First-principles data

According to EAM (force field), MgPt6Pd [Fm-3m] has a longitudinal speed of sound in a polycrystal of 4.344 km/s, a transverse speed of sound in a polycrystal of 1.840 km/s and an elastic Debye temperature of 249.8 K. At the HISS level, Ga4SiGeSe2 [I-4] shows a longitudinal speed of sound in a polycrystal of 5.020 km/s, a transverse speed of sound in a polycrystal of 2.917 km/s and an elastic Debye temperature of 338.0 K. At the DFT-PBEsol level, K3Lu3SeS5 [P31m, trigonal] shows a longitudinal speed of sound in a polycrystal of 4.114 km/s, a transverse speed of sound in a polycrystal of 2.379 km/s and an elastic Debye temperature of 269.6 K. At the DFT-PBEsol level, cubic SrF2 shows a longitudinal speed of sound in a polycrystal of 5.245 km/s, a transverse speed of sound in a polycrystal of 2.815 km/s and an elastic Debye temperature of 371.4 K. Experiment gives it a longitudinal speed of sound of 5.21 km/s (fluorite, polycrystal), a transverse speed of sound of 2.852 km/s (260 K, Hill average of single-crystal elastic constants) and a Debye temperature of 380 K (from elastic constants, ultrasonic elastic constants at low temperature). At the DFT-r2SCAN level, Fe2Pd [Cmmm, orthorhombic] (remark: doubtful: it relaxed to a cell whose proportions differ from the given one's by over 8%) shows a longitudinal speed of sound in a polycrystal of 5.054 km/s, a transverse speed of sound in a polycrystal of 2.229 km/s and an elastic Debye temperature of 316.4 K. According to DFT-PBEsol, diamond (C) has a longitudinal speed of sound in a polycrystal of 18.03 km/s, a transverse speed of sound in a polycrystal of 12.19 km/s and an elastic Debye temperature of 2226 K. Measurements on it find a longitudinal speed of sound of 18000 m/s (diamond), a transverse speed of sound of 12.31 km/s (cubic, 298 K, quasi-isotropic) and a Debye temperature of 1860 K (diamond, approximate). According to DFT-PBEsol, FeCoNi [Pnma, orthorhombic] has a longitudinal speed of sound in a polycrystal of 6.074 km/s, a transverse speed of sound in a polycrystal of 3.041 km/s and an elastic Debye temperature of 462.0 K. According to PET-OMAD-S (machine-learned potential), Sr2Pb [Fm-3m] has a longitudinal speed of sound in a polycrystal of 2.650 km/s, a transverse speed of sound in a polycrystal of 1.475 km/s and an elastic Debye temperature of 140.1 K. At the PET-OMat-S (machine-learned potential) level, antifluorite Mg2Ge [Fm-3m] shows a longitudinal speed of sound in a polycrystal of 5.730 km/s, a transverse speed of sound in a polycrystal of 3.482 km/s and an elastic Debye temperature of 409.0 K. When Mg2Ge (Fm-3m) is measured, the Debye temperature is 363 K (300 K). According to SevenNet-l3i5 (machine-learned potential), KPbF3 [Pm-3m, cubic] has a longitudinal speed of sound in a polycrystal of 3.798 km/s, a transverse speed of sound in a polycrystal of 1.913 km/s and an elastic Debye temperature of 225.5 K. According to DFT-HSE06, Ta5Nb3Pt4 [I4mm, tetragonal] has a longitudinal speed of sound in a polycrystal of 4.515 km/s, a transverse speed of sound in a polycrystal of 2.162 km/s and an elastic Debye temperature of 281.1 K. According to PET-OMAD-S (machine-learned potential), V3PdN [Pm-3m] has a longitudinal speed of sound in a polycrystal of 6.589 km/s, a transverse speed of sound in a polycrystal of 3.165 km/s and an elastic Debye temperature of 466.1 K.